PBEsol gives Ga₅PAs₂Sb₂ [No. 160] a V/N of 24.4 Å³ per atom.

r²SCAN gives KAgPu₂S₄ [No. 63] a V/N of 25.2 Å³ per atom.

r2SCAN+rVV10 predicts that Sn(SO₄)₂ (tin(IV) sulfate) [No. 147] has a V/N of 12.6 Å³ per atom.

r²SCAN gives YCuAl₁₁ [No. 12] a V/N of 16.8 Å³ per atom.

r²SCAN predicts that Sc2NiGe [P21/m] has a V/N of 17.8 Å³ per atom.

PBEsol+D3(BJ) gives Na₂La₂SbCl₅ [No. 139] a V/N of 31.4 Å³ per atom.

r²SCAN gives K₃OsN₃ [No. 63] a V/N of 21.7 Å³ per atom.

r²SCAN predicts that ScSbO₃ [No. 160] has a V/N of 14.8 Å³ per atom.

PBEsol predicts that Ti₂Pt₂GeSi [No. 160] (-2% biaxial strain parallel to (0001)) has a V/N of 16.5 Å³ per atom.

SevenNet-l3i5 (machine-learned potential) predicts that vysotskite (palladium sulfide) (under uniaxial strain of +1.2% in the [100] direction) has a V/N of 17.8 Å³ per atom. Experiment gives unstrained PdS (P42/m) a volume of 17.08 Å³/atom (diffraction).

r²SCAN gives Am₃TaO₆Cl₃ [No. 176] a V/N of 14.9 Å³ per atom.

r2SCAN+rVV10 gives Sc₂Si₂N₄Se [No. 61] a V/N of 13.4 Å³ per atom.

r2SCANh predicts that Li6Ag4Mg5Si5S20 [Pc] has a V/N of 20.9 Å³ per atom.

r²SCAN predicts that Ba5Ge3F [I4/mcm] has a V/N of 33.5 Å³ per atom.

r²SCAN gives chalcopyrite zinc silicon phosphide [No. 122] (-1.6% biaxial strain parallel to (110)) a V/N of 18.5 Å³ per atom.

r²SCAN gives PdAu₁₄As [No. 38] a V/N of 17.4 Å³ per atom.

HSE06 gives Sr₂Ru₄Si₃Ge [No. 38] (P = 10 GPa) a V/N of 16.7 Å³ per atom.

MACE-MPA-0 (machine-learned potential) predicts that Mn₄HgGaC₂ [No. 187] has a V/N of 11.9 Å³ per atom.

r2SCAN+rVV10 predicts that Cs₂RbAg₃P₂ [No. 166] has a V/N of 30.2 Å³ per atom.

revTPSS predicts that Cr2B [I4/mcm] has a V/N of 9.2 Å³ per atom. Measurements on it find a volume of 9.67 Å³/atom (diffraction).

rVV10 predicts that C₉H₆FeO₈ [No. 2] (P = 1 GPa) has a V/N of 10.7 Å³ per atom. In experiments on C9H6FeO8 (P-1) at ambient pressure, the volume is 11.81 Å³/atom (100 K, diffraction).

r²SCAN predicts that NiAs-type manganese selenide has a V/N of 19.7 Å³ per atom. Experimentally, MnSe (P63mc) has a volume of 24.70 Å³/atom (diffraction).

r2SCAN+rVV10 predicts that K₅AsS₄Br₂ [No. 38] has a V/N of 32.1 Å³ per atom.

r2SCAN+rVV10 predicts that K₂PrSbS₄ [No. 5] has a V/N of 27.2 Å³ per atom.

r2SCAN+rVV10 gives K2SnSbCl [P3m1] a V/N of 33.8 Å³ per atom.

MACE-MPA-0 (machine-learned potential) gives HfRuIrSi2 [I-4m2] a V/N of 15.6 Å³ per atom.

PET-OMat-S (machine-learned potential) predicts that SnSi₂ [No. 74] has a V/N of 20.2 Å³ per atom.

r²SCAN gives Pd₇ZnSb₂Te₂ [No. 139] a V/N of 20.0 Å³ per atom.

r²SCAN predicts that Ca₄Pd₃Ag₂ [No. 12] has a V/N of 22.8 Å³ per atom.

r²SCAN predicts that YSc3In2N6 [P3m1] has a V/N of 12.3 Å³ per atom.

r²SCAN predicts that Y₅AsSe₄ [No. 71] has a V/N of 24.0 Å³ per atom.

HSE06+D3 gives Sb₄Te₃Se₃ [No. 8] a V/N of 27.9 Å³ per atom.